{"formula": "Ni7Zr2 (C2/m, 298 K)", "source": "lab-measured", "formation enthalpy [kJ/mol]": -365.4}
{"formula": "TeO2 (P41212)", "source": "lab-measured", "formation enthalpy [kJ/mol]": -321.9}
{"formula": "NaN3 (R-3m, 298.15 K)", "source": "lab-measured", "formation enthalpy [kJ/mol]": 21.71}
{"formula": "KClO3 (P21/m, 298.15 K)", "source": "lab-measured", "formation enthalpy [kJ/mol]": -397.7}
{"formula": "SrPbO3 (Pnma, powder, 298.15 K)", "source": "lab-measured", "formation enthalpy [kJ/mol]": -949.4}
{"formula": "CeNi5 (P6/mmm, by direct synthesis calorimetry)", "source": "lab-measured", "formation enthalpy [kJ/mol]": -168}
{"formula": "MnF2 (P42/mnm, powder, 298 K)", "source": "lab-measured", "formation enthalpy [kJ/mol]": -856.2}
{"formula": "CoTiO3 (R-3, 298 K)", "source": "lab-measured", "formation enthalpy [kJ/mol]": -1208}
{"formula": "NaGdF4 (P-6, 298 K)", "source": "lab-measured", "formation enthalpy [kJ/mol]": -2306}
{"formula": "Zn3N2 (Ia-3, 298 K)", "source": "lab-measured", "formation enthalpy [kJ/mol]": -23}
{"formula": "Gd4Sb3 (I-43d, powder, 300 K)", "source": "lab-measured", "formation enthalpy [kJ/mol]": -811.8}
{"formula": "YAg2 (I4/mmm)", "source": "lab-measured", "formation enthalpy [kJ/mol]": -79.8}
{"formula": "C6H4N2O4 (P21/c)", "source": "lab-measured", "formation enthalpy [kJ/mol]": -38.01}